DFT results

compound; space group; system; observed; method; remark; result
TiNb2O7 (titanium niobium oxide); #8; electrons as charge carriers; -; HSE06 + SOC; -; "Seebeck coefficient at 600 K and a carrier concentration of 1e+18 cm⁻³ -616 μV K⁻¹; Seebeck coefficient at 600 K and a carrier concentration of 1e+19 cm⁻³ -418 μV K⁻¹; Seebeck coefficient at 600 K and a carrier concentration of 1e+20 cm⁻³ -222 μV K⁻¹; Seebeck coefficient at 600 K and a carrier concentration of 1e+21 cm⁻³ -47 μV K⁻¹"
BaSiF6 (barium silicofluoride); #166; -; volume = 13.08 Å³/atom (diffraction); r2SCAN+SOC; -; volume per atom 13.1 A^3/atom
W2SO5; #99; +1.5% (110) biaxial strain; -; DFT (r2SCAN); -; volume per atom 18.6 A^3/atom
Ba3Mg2Cu2Sb4; #164; La_Ba (12-fold site), sublattice concentration 1/12; -; DFT-PBEsol; doubtful; "net spin magnetic moment per cell 0.318 Bohr magnetons; largest atomic spin magnetic moment 0.049 Bohr magnetons"
AlB3As4; R3m; at 10 GPa; -; PET-MAD-S 1.6 (machine-learned potential); -; frequency of the lowest Γ-point optical mode (negative values denote imaginary frequencies) 66.11 cm⁻¹
SrMgSi; #62; Sr_i; -; r2SCAN with HSE06 band edges; further charges may be stable; "double donor level (+1/+2) above E_v 0.32 eV; double donor level (+1/+2) below E_c 0.03 eV; donor level (0/+1) above E_v 0.35 eV; donor level (0/+1) below E_c 0.01 eV"
Cu2GaAlTe4; #121; hole transport; -; HSE06 + SOC; -; "maximum PF/τ at 600 K with a Seebeck coefficient of at least 100 μV/K in magnitude 17 ×10¹⁰ W/(m K² s); maximum PF/τ at 900 K with a Seebeck coefficient of at least 100 μV/K in magnitude 38 ×10¹⁰ W/(m K² s)"
Cu3OsO6; #206; -; -; r2SCAN+U; -; E_form -0.91 eV/atom
V4Co4Si3Ge; #215; -; -; DFT (LDA); -; volume per atom 12.7 A^3/atom
Zr5Au4In; #123; -; -; DFT (r2SCAN); -; "spontaneous magnetization 0.001 T; spin polarization at the Fermi level -4 %"
K4B10O15(OH)4; #15; v_O, Wyckoff site 8f, x = 0.02, y = 0.21, z = 0.63; -; r2SCAN with HSE06 band edges; further charges may be stable; "transition level (0/+2) above E_v 3.82 eV; transition level (0/+2) below E_c 3.19 eV"
YLF (lithium yttrium fluoride); -; -; -; DFT (r2SCAN); -; "effective mass of electrons in the (001) plane 16 m_e; electron effective mass along the c axis 23 m_e"
LiAg2PCl6; #146; -; -; WC; doubtful; directionally averaged hole effective mass (harmonic mean) 1.414 m_e
AuPbAs; #160; -; -; HLE16; -; directionally averaged hole effective mass (harmonic mean) 0.223 m_e
TaTi3C4; #221; -; -; MACE-MPA-0 (machine-learned potential); -; frequency of the lowest Γ-point optical mode (negative values denote imaginary frequencies) 183.1 cm⁻¹
YZr2In; #63; -; -; DFT (r2SCAN); -; "spectral position of the reflectivity minimum 580 nm; dip reflectance 46 %"
K2Cd(SeO4)2·2H2O; #2; -; -; DFT (r2SCAN); -; "elastic stiffness constant C11 53.6 GPa; elastic stiffness constant C12 20.3 GPa; elastic stiffness constant C13 39.7 GPa; elastic stiffness constant C22 52.4 GPa; elastic stiffness constant C23 17.1 GPa; elastic stiffness constant C33 69.8 GPa"
NaAg2Br3; #139; -; -; r2SCAN+rVV10 shifted to the HSE06 gap; -; "theoretical E_onset − E_g 1.66 eV; E_onset (direct absorption, α = 10/μm) 4.31 eV; α_dir(589 nm) 0.00 per μm; ideal solar cell efficiency η (thickness L = 0.5 μm, direct absorption) 0.0 %"
Sn2O(CO3); #19; -; -; DFT (r2SCAN); -; "energy above the ground-state hull 220 meV atom⁻¹; cohesive energy E_c 5.03 eV/atom; crystal density 4.53 g/cm3; spin-orbit-corrected formation energy per atom -1.375 eV/atom"
CdZnO2; #33; In_Cd, in the growth regime where the defect forms most readily; -; r2SCAN with HSE06 band edges; Its formation energy is below zero at every Fermi level, so either the crystal takes up this defect in bulk, or a competing phase that would limit it isn't listed; formation energy (E_F = E_g/2) -1.16 eV
Ta2Pd3Se8; Pbam; interstitial Ta; -; hybrid DFT (HSE06); -; "transition level (+3/+4) above E_v 0.01 eV; transition level (+3/+4) below E_c 1.22 eV"
Au2GaSn2; #36; -; -; HSE12s; -; volume per atom 24.2 A^3/atom
TlIrP2S7; #5; -; -; DFT (r2SCAN); -; "hole effective mass m_h* at 4° from [100] 1.8 m_e; effective hole mass parallel to b 5.8 m_e; hole effective mass at 4° from the normal to the ab plane 6.8 m_e"
Fm-3m TaC(100) on P63/mcm Ti5Si3(10-10); -; -; -; r2SCAN+rVV10; -; "work of separation 3.65 J/m2; minimum distance across the interface d_min 2.08 Å; CPD -0.01 eV"
LaTc2Al2B; #123; -; -; DFT (r2SCAN); -; DOS(E_F) 0.54 per eV per atom
Mg2VN3; #36; S_N, 8b position, fractional coordinates 0.15, 0.18, 0.58, optimal growth conditions for forming the defect; -; r2SCAN with HSE06 band edges; further charges may be stable; defect formation energy at the valence band maximum (q = 0) 2.02 eV
Na2HgGaF8; Cmmm; -; -; DFT (r2SCAN); -; "energy above the ground-state hull 37 meV atom⁻¹; cohesive energy E_c 3.45 eV/atom; crystal density 4.76 g/cm3; spin-orbit-corrected formation energy per atom -2.411 eV/atom"
In4Sn3Pb; C222; -; -; MACE-MPA-0 (machine-learned potential); -; "G_VRH 5.42 GPa; polycrystalline Young's modulus (Hill) 15.50 GPa; highest phonon frequency at q = 0 for the cell used in the calculation 96.43 cm⁻¹; formation energy referenced to the I41/amd phases of InSn and InPb 2.052 meV atom⁻¹; ν_VRH 0.430; longitudinal acoustic velocity (polycrystalline average) 2.421 km/s"
Cd2MnPN4; Fmm2; -; -; r2SCAN-L; -; largest atomic spin magnetic moment 3.493 Bohr magnetons
SbPS4 (antimony thiophosphate); #2; S_i, in the growth regime where the defect forms most readily; -; r2SCAN+rVV10 with HSE06 band edges; -; "defect formation energy at the valence band maximum (q = +2) -0.44 eV; defect formation energy at the valence band maximum (q = +1) 0.26 eV; defect formation energy at the valence band maximum (q = 0) 0.98 eV; defect formation energy at the valence band maximum (q = -1) 3.17 eV; defect formation energy at the valence band maximum (q = -2) 4.59 eV"
ScMn4Si2; #65; -; -; DFT (r2SCAN); -; "closest Si–Si contact distance 2.31 Å; shortest Mn–Si bond length 2.38 Å; shortest Sc–Si bond length 2.93 Å"
CaPd2Al3; #63; -; -; DFT (r2SCAN); -; "mean Bader charge on calcium atoms 1.38 e; mean Bader charge on palladium atoms -2.35 e; mean Bader charge on aluminum atoms 1.11 e"